Simulation summary

[PBEsol] B1 caesium iodide (CsI): average linear thermal expansion coefficient at 300 K = 40.58 ppm/K, C_p at 300 K = 52.64 J/(mol K), entropy (298.15 K) = 126.20 J/(mol K) [experiment: CsI (Pm-3m): heat capacity = 52.8 J/(mol K) (298.15 K, evaluated compilation), standard entropy = 123.05 J/(mol K) (298.15 K); CsI (cubic, Pm-3m): linear thermal expansion coefficient = 50 10⁻⁶/K (single crystal)]
[PET-OMAD-S (machine-learned potential)] Cu4 Mg4 Sb1 Sn3 [No. 215]: average linear thermal expansion coefficient at 300 K = 17.35 ppm/K, Grüneisen parameter at 300 K = 1.772, C_p at 300 K = 291.7 J/(mol K), entropy (298.15 K) = 414.2 J/(mol K)
[PBEsol] ruthenium diselenide (RuSe2) [No. 205]: average linear thermal expansion coefficient at 300 K = 6.931 ppm/K, Grüneisen parameter at 300 K = 1.532, C_p at 300 K = 69.12 J/(mol K), entropy (298.15 K) = 80.34 J/(mol K) [experiment: linear thermal expansion coefficient = 8.87 10⁻⁶/K (powder, 298 K, X-ray diffraction), heat capacity = 72.2 J/(mol K) (pyrite type, 298 K), standard entropy = 80.8 J/(mol K) (298 K)]
[PET-OMAD-S (machine-learned potential)] Ni1 Sc1 [No. 221]: average linear thermal expansion coefficient at 300 K = 13.11 ppm/K, Grüneisen parameter at 300 K = 1.689, C_p at 300 K = 48.14 J/(mol K), entropy (298.15 K) = 68.56 J/(mol K)
[PBEsol] Au1 Mg4 Pt3 Sb4 [No. 215]: average linear thermal expansion coefficient at 300 K = 11.78 ppm/K, Grüneisen parameter at 300 K = 1.776, C_p at 300 K = 292.6 J/(mol K), entropy (298.15 K) = 441.7 J/(mol K)
[PET-OMAD-S (machine-learned potential)] ordered MgTe0.5Se0.5 [No. 115]: average linear thermal expansion coefficient at 300 K = 1.725 ppm/K, Grüneisen parameter at 300 K = 0.153, C_p at 300 K = 46.66 J/(mol K), entropy (298.15 K) = 74.02 J/(mol K)
[PET-OMAD-S (machine-learned potential)] CsCl-type LiPd [No. 221]: average linear thermal expansion coefficient at 300 K = 19.86 ppm/K, Grüneisen parameter at 300 K = 1.745, C_p at 300 K = 44.24 J/(mol K), entropy (298.15 K) = 56.24 J/(mol K)
[PET-OMAD-S (machine-learned potential)] As1 B2 P1 [No. 8]: average linear thermal expansion coefficient at 300 K = 2.462 ppm/K, Grüneisen parameter at 300 K = 0.516, C_p at 300 K = 65.28 J/(mol K), entropy (298.15 K) = 55.40 J/(mol K)